Computed values

Task: estimate the HSE result for AlHTe (space group P2_13).
Answer: calculated least direct gap 3.94 eV

Q: What does HSEsol give for Zn2SrN2 (space group P-3m1)?
A: The calculated least direct gap is 1.76 eV, the density is 6.28 g/cm³ and the energy above competing phases is -28 meV/atom.
When it is measured, the band gap is 1.6 eV (powder).

Task: estimate the HSE result for NaScSe2 (space group R-3m).
Answer: calculated least direct gap 3.05 eV, density 4.08 g/cm³ and energy above competing phases -131 meV/atom

Q: What does HSE give for Sc2SeS2 (space group C2/m)?
A: The calculated least direct gap is 2.02 eV, the density is 3.48 g/cm³ and the energy above competing phases is 5 meV/atom.

Q: What does HSE give for LaTlI4 (space group C2/m)?
A: The calculated least direct gap is 2.89 eV.

Q: What does HSE give for Pb3GeS4 (space group Pm-3m)?
A: The calculated least direct gap is 0.34 eV.

Task: estimate the r²SCAN result for LiSi2N3 (space group Cmc2_1).
Answer: calculated least direct gap 6.19 eV

Task: estimate the HSEsol result for chalcopyrite InAgSe2.
Answer: calculated least direct gap 0.85 eV, density 5.82 g/cm³ and energy above competing phases -47 meV/atom
In the lab, it shows a band gap of 1.24 eV (chalcopyrite, 300 K) and a density of 5.81 g/cm³ (chalcopyrite, X-ray).

Q: What does HSE give for InLu3O6 (space group R3)?
A: The calculated least direct gap is 5.00 eV, the density is 9.06 g/cm³ and the energy above competing phases is 38 meV/atom.

Task: estimate the HSE result for W5Ba10Na6O28 (space group I-4).
Answer: calculated least direct gap 4.04 eV, density 6.40 g/cm³ and energy above competing phases 39 meV/atom

Task: estimate the HSE result for TiS3 (space group P2_1/m).
Answer: calculated least direct gap 1.12 eV
Experiment gives it an optical gap of 1.07 eV (at an unstated temperature, from the photocurrent's spectrum, on interconnected ribbons).

Task: estimate the optB86b-vdW result for GaCsCl4 (space group Pmn2_1).
Answer: calculated least direct gap 4.41 eV

Q: What does HSEsol give for ordered chalcopyrite SnZnP2?
A: The calculated least direct gap is 1.74 eV, the calculated band gap with spin-orbit coupling is 1.70 eV, the density is 4.61 g/cm³ and the energy above competing phases is -15 meV/atom.
Measurements on it find a band gap of 1.66 eV (298 K, direct) and a density of 4.52 g/cm³ (chalcopyrite, 298 K, X-ray).

Q: What does HSE give for InZn2AgTe4 (space group I-4)?
A: The calculated least direct gap is 1.34 eV.

Q: What does HSE give for Cs2AgInCl6 double perovskite (space group Fm-3m)?
A: The calculated least direct gap is 2.43 eV.

Q: What does HSE give for Sn3NaSbTe5 (space group R3m)?
A: The calculated least direct gap is 0.29 eV.

Q: What does HSEsol give for YBS3 (space group Pna2_1)?
A: The calculated least direct gap is 3.27 eV, the density is 3.51 g/cm³ and the energy above competing phases is 20 meV/atom.

Q: What does HSE give for Br3Cl (space group Pma2)?
A: The calculated least direct gap is 2.98 eV.

Task: estimate the HSE result for NbCaSr2N3 (space group P2_1/m).
Answer: calculated least direct gap 1.57 eV

Q: What does r²SCAN+rVV10 give for BiMn2Li2As (space group P4/nmm)?
A: The calculated least direct gap is 0.90 eV.

Task: estimate the r²SCAN result for MoAuO2F4 (space group P-1).
Answer: calculated least direct gap 0.83 eV

Task: estimate the HSE result for NdNaO2 (space group I4_1/amd) (remark: 4f levels left out).
Answer: calculated least direct gap 5.05 eV

Task: estimate the r²SCAN result for GaOF (space group Pmn2_1).
Answer: calculated least direct gap 2.87 eV

Q: What does HSE give for LuLiI4 (space group P2/c)?
A: The calculated least direct gap is 3.98 eV.